Calculated properties

crystal  space group  case  theory  V/N [Å^3/atom]  observed
AgBiCu₂F₈  I422  -  r2SCAN  13  -
body-centered cubic elemental tantalum  -  -  PBEsol  18  volume 18.06 Å³/atom (diffraction)
ordered Si₀.₅Sn₀.₅  Amm2  -  HSE06  27  -
KPb₂UCl₈  P2/m  -  r2SCAN+U  33  -
BaCoN  Cmcm  -  r2SCAN  21  -
Zn3Al2  P21/m  -  r2SCAN  15  -
LaCuAl  P-62m  -  PBEsol  20  -
Hf₂Ti₄NiSb  Pm  biaxial ε∥ = -0.8%, (100) plane  HSE12s  17  -
Rh₂AgB  R3m  -  r2SCAN  13  -
KAg₂SbS₃  P-1  -  vdW-DF-cx  24  volume 24.70 Å³/atom (293 K, diffraction)
ZnCo3(P2O7)2  P21/c  -  r2SCAN+U  11  -
K₂PuO₃  C2/m  -  r2SCAN  17  -
CuMoO₄ (cupric molybdate)  P-1  -  r2SCAN+U  13  -
LaEuAl2O6  Imm2  -  r2SCAN  11  -
BaAu2  P6/mmm  -  r2SCAN  28  volume 27.44 Å³/atom (diffraction)
PtSi₄  Ccce  -  r2SCAN  15  -